Formula, Space group, System, Functional, Remark, Result, expt.
ThCr2Si2-type Ni2LaAs2, -, "+1.5% biaxial strain in (001), no Poisson relaxation", r2SCAN meta-GGA, -, lowest Γ-point phonon frequency excluding acoustic modes (imaginary reported as negative) -37.95 cm^-1, -
PdSbAs, Pmn21, +1.6% equibiaxial strain in (001), HISS, -, lowest Γ-point phonon frequency excluding acoustic modes (imaginary reported as negative) 85.47 cm^-1, -
TlSrO6I, P312, -, SevenNet-0+D3(BJ) (machine-learned potential), -, lowest Γ-point phonon frequency excluding acoustic modes (imaginary reported as negative) 58.60 cm^-1, -
ordered KAgSe0.5Te0.5, P-6m2, -, AM05, -, lowest Γ-point phonon frequency excluding acoustic modes (imaginary reported as negative) 39.31 cm^-1, -
1T-SnSe2, P-3m1, +4.5% uniaxial strain parallel to [11-20], PET-OMat-S+D3(BJ) (machine-learned potential), doubtful: it relaxed to a cell whose proportions differ from the given one's by over 8%, lowest Γ-point phonon frequency excluding acoustic modes (imaginary reported as negative) 127.8 cm^-1; lattice thermal conductivity (κxx + κyy + κzz)/3 at 300 K 4.537 W m⁻¹ K⁻¹; lattice thermal conductivity perpendicular to the c axis at 300 K 6.194 W m⁻¹ K⁻¹; c-axis lattice thermal conductivity at 300 K 1.222 W m⁻¹ K⁻¹; isotropic average of the lattice thermal conductivity tensor at 300 K in the absence of isotopic disorder 4.621 W m⁻¹ K⁻¹, "unstrained SnSe2 (P-3m1): thermal conductivity = 0.9 W/(m K) (single crystal, along c, 300 K, laser flash), thermal conductivity = 6.9 W/(m K) (single crystal, in the basal plane, 300 K, laser flash)"
Zn3Hg2MgTe6, P3m1, -, PET-OMAD-S+D3(BJ) (machine-learned potential), -, lowest Γ-point phonon frequency excluding acoustic modes (imaginary reported as negative) 12.56 cm^-1, -
ordered Be2Zr0.5Ti0.5, Immm, +0.5% equibiaxial strain in (001), r2SCAN meta-GGA, -, lowest Γ-point phonon frequency excluding acoustic modes (imaginary reported as negative) 85.60 cm^-1, -
AlIn5As6, P3m1, -0.75% uniaxial strain parallel to [1-100], r2SCAN meta-GGA, -, lowest Γ-point phonon frequency excluding acoustic modes (imaginary reported as negative) 29.39 cm^-1, -